Computed values

| compound | space group | system | theory | remark | result | experiment |
|---|---|---|---|---|---|---|
| LiMgZn3P3 | Cm | - | r²SCAN+rVV10 | - | largest coupling of a longitudinal thickness vibration 6.6 %; largest longitudinal piezoelectric strain coefficient 11.8 pC/N; largest longitudinal piezoelectric stress coefficient 1.16 C/m²; largest longitudinal piezoelectric voltage coefficient 72.8 mV m/N; hydrostatic piezoelectric coefficient 1.1 pC/N; largest piezoelectric shear coefficient 20.0 pC/N | - |
| YAgSe2 | P-421m | - | r²SCAN+rVV10 | - | formation energy -1.4 eV per atom | - |
| AlB2N2P | P3m1 | -2% biaxial strain parallel to (0001) | r2SCAN | - | volume 9 Å³ per atom | - |
| HoNiC2 | Amm2 | - | PBE | - | density 8.53 g/cm³; energy above competing phases -33 meV/atom; states at Fermi level 0.29 per eV per atom | - |
| HfO2 | P-3m1 | - | HSE06@PBE | - | calculated band gap 6.3 eV | HfO2 (amorphous): band gap 5.7 eV (electron energy loss spectroscopy) |
| Ta2WMoAl12 | Pmmm | neutral v(Al) center (site 6 of 6), 32-atom cell, μi = μi(pure element) | LAK | doubtful: it includes the strain energy of another functional's geometry | formation energy 1.1 eV | - |
| Pt2Ag3 | P63/mmc | - | r²SCAN+rVV10 | - | calculated band gap 0.0 eV | - |
| Ti3As2Te2 | R-3m | - | PBEsol with the coupling to phonons | - | Sommerfeld coefficient γ 11.29 mJ/(mol K²) | - |
| rock-salt SrSe | - | -1.2% biaxial strain parallel to (001) | PBEsol | - | volume 29 Å³ per atom | unstrained SrSe (Fm-3m): volume 30.23 Å³/atom (diffraction) |
| WS2 | P63/mmc | free-standing 2D crystal, 4-layer stack | PET-OMat-S+D3(BJ) (machine-learned potential) | - | cleavage energy 0.5 J/m² | - |
| MgWO4 | F-43m | - | PBE | - | density 2.81 g/cm³; energy above competing phases -98 meV/atom; cohesive energy 6.17 eV/atom | MgWO4 (P2/c): density 6.89 g/cm³ |
| SrPd2AuSi2 | Cmmm | - | r2SCAN | - | net magnetic moment 0.0 μB per atom | - |
| Ge5SiN8 | F-43m | C(N) center (next to 4 Ge), 1 out of 16 | PBE | doubtful | net spin moment of the cell 0.492 μB; largest spin moment on one atom 0.115 μB | - |
| Mg2NbBO6 | Pnma | - | r2SCAN | - | density 4.16 g/cm³; energy above competing phases 1 meV/atom; cohesive energy 6.25 eV/atom | - |
| CsCl-type TiOs | - | - | PET-MAD-S 1.6 (machine-learned potential) | - | bulk modulus 211 GPa | - |
| 4H-Ag | P63/mmc | pressure: 5 GPa | LDA | - | density of states within about 0.2 eV of the Fermi level 0.263 states/eV per atom; mean Fermi velocity 13.83 10⁵ m/s | - |
| PbLaSbO6 | P312 | - | HSE06 | - | volume 15 Å³ per atom | - |
| RbIrS2 | R-3m | - | r2SCAN | - | calculated least direct gap 1.67 eV | - |
| Cr3ReO8 | Cmmm | - | r2SCAN | - | net magnetic moment 0.8 μB per atom | - |
| LaAgF4 | P21/m | - | r2SCAN | - | volume 15 Å³ per atom | - |
| Ge with 10% Si, doped with 10^16.9 cm⁻³ Cd, grown at 650 °C | - | - | HSE (25% exact exchange in Si, 33% in Ge) defect energies in mass action | - | log10 of the holes per cm³ 16.83 | - |
| LaRuSi2P | I4mm | - | r2SCAN | - | density 6.06 g/cm³; energy above competing phases 187 meV/atom; cohesive energy 5.47 eV/atom; states at Fermi level 0.25 per eV per atom | - |
| B2 NiAl | Pm-3m | - | revTPSS | - | density of states within about 0.4 eV of the Fermi level 0.425 states/eV per atom | - |
| antifluorite Rb2Te | Fm-3m | - | PBEsol | - | calculated band gap 1.9 eV | Rb2Te (phase not stated): band gap 3.3 eV |
| Mg2FeSb2 | I-42d | - | r2SCAN | - | largest atomic moment 3.23 μB; magnetisation 0.00 T; lead of parallel spins over the best other order -111 meV per magnetic atom | - |
| SiOS | Cmc21 | - | r2SCAN | - | electronic permittivity 3.43 | - |
| K2NiF4-type Ba2PbO4 | - | gap: HSE06, wavelength: 589, thickness: 500 | r²SCAN with independent particles and HSE06's gap, at long wavelengths | - | long-wave refractive index by independent particles 2.09; long-wave birefringence by independent particles 0.083 | - |
| LiCu2VS4 | P-42m | - | r2SCAN | - | calculated least direct gap 1.23 eV | - |
| 2H-SiC | P63mc | +3% biaxial strain in the (0001) plane | PBEsol on HSE06 bands + SOC | doubtful | electron mobility at 300 K (in the strained plane, on average) 780.9 cm²/(V s); hole mobility at 300 K (mean over directions) 479.1 cm²/(V s); hole mobility at 300 K (in the strained plane, on average) 214.9 cm²/(V s); hole mobility at 300 K (normal to the strained plane) 1007 cm²/(V s) | unstrained SiC (4-layer polytype, P63mc): electron mobility 900 cm²/(V s) (300 K, handbook's upper value for pure samples); unstrained SiC (6-layer polytype, P63mc): hole mobility 90 cm²/(V s) (300 K, handbook's upper value for pure samples) |
| CsZr2O3N | P-1 | - | r²SCAN+rVV10 | - | shear modulus 29 GPa; Young's modulus 76 GPa | - |
| cubic ReO3 | Pm-3m | -2.25% strain applied along the [110] axis | PBEsol | - | lowest optical phonon at the zone centre (negative if imaginary) 360.0 cm⁻¹; electron-phonon coupling constant λ 0.186; electrons' mean free path at 300 K 28.22 nm | - |
| Ruddlesden–Popper Cs3Cd2Cl7 | - | - | r²SCAN+rVV10 | - | formation energy -1.9 eV per atom | - |